Calculated properties

## PuB6 in Pm-3m
DFT-r2SCAN results
mass per unit volume: 7.37 g/cm3
E_compound − E_competing phases: -69 meV atom⁻¹
energy of cohesion: 6.28 eV/atom
density of states at the Fermi level: 0.36 per eV per atom
measured: density = 7.249 g/cm³ (cubic)

## Pb4Te3Se in Pm-3m
DFT-PBEsol results
G_Hill: 27.58 GPa
E_Hill: 69.28 GPa
Γ-point frequency of the computational cell's topmost phonon branch: 90.82 1/cm
VRH Poisson's ratio: 0.256
longitudinal sound velocity vl (polycrystalline): 3.175 km s⁻¹
transverse sound velocity vt of the polycrystalline aggregate: 1.818 km s⁻¹

## rhombohedral MnBr₂ in No. 166
r²SCAN+rVV10 results
formation enthalpy: -1.22 eV/atom
measured: MnBr2 (P-3m1): formation enthalpy = -384.2 kJ/mol (298 K)

## cubic Cu₄TiTe₄ in No. 215
r²SCAN+rVV10 results
theoretical Eg: 1.16 eV

## monoclinic Li₄MoAs₃ in No. 12
DFT-r2SCAN results
mass per unit volume: 3.48 g/cm3
E_compound − E_competing phases: 78 meV atom⁻¹
energy of cohesion: 3.14 eV/atom

## HP3-SiS₂
AM05 results
hole effective mass mh* harmonically averaged over directions: 1.022 m₀

## hcp Co in No. 194, +3.6% (0001) biaxial strain
DFT-PBEsol results
wavenumber of the lowest-lying optical phonon at the Brillouin zone centre (negative if imaginary): 154.9 1/cm

## cubic LiMg₂In in No. 225, wavelength: 250, thickness: 10
PBE, from the optical spectrum results
plasma frequency ωp of the free electrons: 4.92 eV

## hexagonal Ni₃Pd₃In₂Si in No. 189
DFT-r2SCAN results
formation enthalpy: -0.39 eV/atom

## triclinic SnCSi₄ in No. 1
HSE03 results
theoretical Eg: 0.43 eV

## trigonal In₃P₂As in No. 156
PBE0 results
theoretical Eg: 1.55 eV

## CsCl-type ScZn
PET-OMAD-S (machine-learned potential) results
G_Hill: 41.21 GPa
E_Hill: 104.5 GPa
elastic tensor component C11: 103.5 GPa
elastic tensor component C12: 60.57 GPa
elastic tensor component C44: 63.71 GPa
VRH Poisson's ratio: 0.267

## orthorhombic RhOCl in No. 59
r²SCAN+rVV10, averaged at 300 K results
direction-averaged hole mass: 0.38 m₀

## HgI2-type ZnCl₂
PBE+D3(BJ) results
V/N: 23.8 Å^3/atom
measured: ZnCl2 (P21/c): volume = 25.10 Å³/atom (diffraction)

## hexagonal Tl₃ClBr₂ in No. 187, +1.2% (0001) biaxial strain
DFT-PBEsol results
hole effective mass mh* harmonically averaged over directions: 0.430 m₀

## Au3TaTe4 in P-43m, temperature: 300
Boltzmann equation in r²SCAN results
Tr(κL)/3 at 300 K from DFT (r2SCAN) and the Boltzmann transport equation: 1.70 W/(m K)
lattice contribution to the thermal conductivity along the least conducting axis at 300 K, calculated by solving the BTE with the r²SCAN functional: 1.70 W/(m K)
κph anisotropy ratio (max/min, 300 K, r2SCAN-BTE): 1.00
r2SCAN BTE mode-averaged phonon linewidth normalized by frequency at 300 K: 3.6 %
r2SCAN BTE coherent share of κ_lat at 300 K: 3 %

## cubic LiZr₃P₄ in No. 221
DFT-r2SCAN results
mass per unit volume: 4.56 g/cm3
E_compound − E_competing phases: 62 meV atom⁻¹
energy of cohesion: 5.29 eV/atom
density of states at the Fermi level: 0.28 per eV per atom

## sulvanite Cu₃NbSe₄
DFT-PBE results
V/N: 23.8 Å^3/atom

## monoclinic BaCaB₈O₁₄ in No. 6
DFT-PBEsol results
magnetic moment: 0.00 μB per atom

## CuAu-ordered GaAlAs2 in P-4m2, +1.6% uniaxial strain along [001]
AM05 results
V/N: 23.0 Å^3/atom

## monoclinic ScHf₁₀N₁₂ in No. 12
DFT-r2SCAN results
V/N: 11.9 Å^3/atom

## orthorhombic PbBiO₂I in No. 63
DD-r²SCANH with spin-orbit coupling results
theoretical Eg: 2.96 eV
measured: PbBiO2I (alloy, I4/mmm): band gap = 2.39 eV (optical absorption edge)

## alpha-GeTe, +2% (0001) biaxial strain, out-of-plane dimension fixed
GLLB-SC results
hole effective mass mh* harmonically averaged over directions: 0.290 m₀
measured: GeTe (R3m): hole mass = 0.3 m_e (2e+20 carriers per cm³, density-of-states)

## SrGaGe in P63/mmc
DFT-r2SCAN results
formation enthalpy: -0.64 eV/atom